Calculated properties

crystal	symmetry	system	theory	remark	result	expt.
type-a KCuF3	-	-	B3LYP	-	spin moment at the Cu site 0.79 μB	ordered moment = 0.48 μB (polytype a, for Cu)
LaMgAuZn	F-43m	-	r2SCAN	-	Re εr at 633 nm wavelength -14; imaginary part of the relative permittivity at 633 nm 13	-
AgCuZnGeSe4	I-4	-	PET-OMat-S (machine-learned potential)	-	bulk modulus 55 GPa	-
CaNiRuAs2	I-4m2	-	r2SCAN	-	Ni atomic magnetic moment μ(Ni) 0.21 μB; Ru atomic magnetic moment μ(Ru) 0.14 μB	-
HfVSe2S2	P3m1	periodic 4/4 multilayer	PBEsol+DMFT	-	largest persistent d-electron local moment in the paramagnet 1.086 μB; largest equal-time local magnetic moment of any d shell 1.986 μB; effective mass enhancement 1.945	-
V2P2O7	C2/m	-	r2SCAN+U shifted to the HSE06 gap	-	refractive index at 589 nm in a direction 32° from the a axis 1.74; refractive index at 589 nm at 43° to the c axis 1.76; refractive index along the b axis at 589 nm 1.77	-
Sr3MnN3	P6_3/m	-	r2SCAN	without LO-TO splitting	top zone-centre optical mode 692 cm⁻¹	-
SrMg2F6	P-31m	-	r2SCAN	-	Sr-projected ⟨ωph⟩ 136 cm⁻¹; Mg-projected ⟨ωph⟩ 360 cm⁻¹; F-projected ⟨ωph⟩ 287 cm⁻¹	-
rutile SnO2	P42/mnm	Al on Sn's site next to F on O's site	r2SCAN	-	lowest calculated energy vs. the NN pair (charge 0, separation 3.61 Å) 0.43 eV; lowest calculated energy vs. the NN pair (charge 0, separation 3.81 Å) 0.54 eV; lowest calculated energy vs. the NN pair (charge 0, separation 4.26 Å) 0.46 eV; lowest calculated energy vs. the NN pair (charge 0, separation 4.67 Å) 0.46 eV; lowest calculated energy vs. the NN pair (charge 0, separation 4.83 Å) 0.47 eV	-
Ni5Al3Si2	Cmcm	-	r2SCAN	-	Ni 3d PDOS at EF (states/eV/Ni atom) 0.39; Al 3p PDOS at EF (states/eV/Al atom) 0.18; Si 3p PDOS at EF (states/eV/Si atom) 0.22	-
BNO4	Pbcm	-	r2SCAN+rVV10	-	formation enthalpy -1.14 eV per atom	-
Zr6NiBi2	P-62m	-	r2SCAN	-	reflectance at a wavelength of 450 nm 45 %; reflectance at a wavelength of 550 nm 48 %; reflectance at a wavelength of 633 nm 52 %; reflectance at a wavelength of 650 nm 51 %	-
La3InGe	Fmm2	-	r2SCAN	-	density ρ 6.43 g/cc; formation energy ΔEcp relative to the most competing phases 8 meV per atom; cohesive energy 4.35 eV per atom; N(EF) 0.56 per eV per atom	-
MgCd2S3	Cmc2_1	(310) surface plane, MgCd2S3 termination above MgCd2S3, from the bulk band edges	r2SCAN	-	E_vac − E_VBM 6.59 eV	-
Mn8Ge	I4/mmm	-	r2SCAN	-	average volume per atom 14.3 Å³/atom	-
Ca4Al6WO16	I-43m	-	r2SCAN	-	average volume per atom 15.2 Å³/atom	volume = 14.85 Å³/atom (diffraction)